PbNb2O6 (P-31c), start: r²SCAN, carriers: holes; G0W0@r²SCAN; hole mass by G0W0, in the lightest direction: 0.79 mₑ; hole mass by G0W0, in the heaviest direction: 0.90 mₑ; assured density-of-states mass of the holes by G0W0: 0.85 mₑ; complexity factor of the holes by G0W0: 1.0; assured complexity factor of the holes by G0W0: 1.0
Sr6PN2F3 (C2/m); r²SCAN; elastic constant (C46): -15.2 GPa
SrZr(PO4)2 (P-1); r²SCAN; highest phonon frequency: 1217 cm-1; highest longitudinal phonon frequency at gamma: 1217 cm-1; mean phonon frequency: 474 cm-1; Debye temperature of the mean phonon frequency: 910 K; widest phonon gap: 235 cm-1; zero point energy: 88.2 meV/atom
NbCu (P6_3/mmc); HISS; elastic Debye temperature: 312.9 K
RhNi3Se8 (P-3m1), sheet, 1 layer; rVV10; cleavage energy: 0.73 J/m2
AlSb(110) (F-43m)/InP(110) (F-43m) junction; r²SCAN+rVV10 with HSE06 band edges (remark: this method missed its lab check); conduction offset (film less substrate): 0.91 eV
PtBi in contact with 6H-SiC(000-1); r²SCAN with HSE06 band edges (remark: this method failed its lab check); electron barrier: 1.12 eV; hole barrier: 1.79 eV
Bi2S3 (Pccn), +0.8% biaxial strain in the (001) plane; GGA-PBEsol; volume: 27.5 Å³/atom; vs experimental value: unstrained Bi2S3 (Pnma): volume 24.91 Å³/atom (diffraction)
monoclinic zirconia, zirconium-site yttrium; HSE (remark: the host may rearrange around Y_Zr(+1)); transition level above valence band (+1/0): 0.31 eV; transition level below conduction band (+1/0): 4.90 eV
Li2MgTiO4 (I-4m2); r²SCAN; net moment: 0.00 μB/atom
chalcopyrite ZnSnAs2 (I-42d), -0.8% uniaxial strain along [001]; r²SCAN; calculated smallest direct gap: 0.311 eV; vs experimental value: unstrained ZnSnAs2 (I-42d): band gap 0.73 eV
melt-quenched amorphous (SiO2)0.71(K2O)0.194(B2O3)0.097; r²SCAN+rVV10 (remark: a learned potential made the glass); longitudinal speed of sound: 4.43 km/s; transverse speed of sound: 2.58 km/s
Tutton salt Tl2Cu(SO4)2·6H2O; r²SCAN+U; field gradient Vzz (S): -0.82 ×10²¹ V/m²; field gradient's asymmetry (S): 0.87; quadrupole coupling size (S): 1.37 MHz; highest NQR line (S): 0.769 MHz
Ti2Mn2RhIrGa2 (P-4m2); r²SCAN; energy of formation: -0.61 eV/atom
NdPd2Ge2 (I4/mmm); r²SCAN; states at the Fermi level: 0.48 per eV per atom
melt-quenched amorphous Zr0.53Hf0.32Si0.15O1.042N0.639; r²SCAN+rVV10 (remark: a learned potential made the glass); density: 6.61 g/cm³
Sc5AsTe4 (Immm); MACE-MPA-0 (machine-learned potential); lowest optical phonon at the zone centre (negative if imaginary): 29.82 cm⁻¹
InOBr/PtSeS vdW heterojunction; r²SCAN+rVV10; binding energy: 11.3 meV/Å²; spacing: 3.37 Å; interface dipole: -0.0455 eV
Sc3SbIn2F14 (Imm2), under 15 GPa pressure; LDA; calculated smallest direct gap: 3.364 eV
Sc4HfZr3 (Pmn21); r²SCAN; shear modulus: 38.6 GPa; Young's modulus: 98.9 GPa; Poisson ratio: 0.28; density: 5.50 g/cm³; hydrostatic bulk modulus: 74.8 GPa; universal anisotropy index: 0.05
CrRh3Ir6 (P21/m); r²SCAN; states at the Fermi level: 0.90 per eV per atom
Sr2ZnS3 (Pnma), conduction electrons; HSE06+SOC; Seebeck coefficient at 900 K (doping 1e+18 per cm³): -559 μV/K; Seebeck coefficient at 900 K (doping 1e+19 per cm³): -362 μV/K; Seebeck coefficient at 900 K (doping 1e+20 per cm³): -180 μV/K
lithium tetrachlorogallate (LiGaCl4) (P2_1/c), (0 1 0) facet, terminated by 2 Cl (out of GaCl3), with GaCl (out of GaCl3), Cl, Li, Li, Cl, GaCl3, GaCl3 and Cl beneath, from the bulk band edges; HSE; surface ionization energy: 9.05 eV
melt-quenched amorphous (SnO2)0.68(ZnO)0.14(HfO2)0.12(GeO2)0.06; r²SCAN+rVV10 (remark: a learned potential made the glass); harmonic heat capacity (500 K): 0.437 J/(g K); harmonic heat capacity (600 K): 0.452 J/(g K)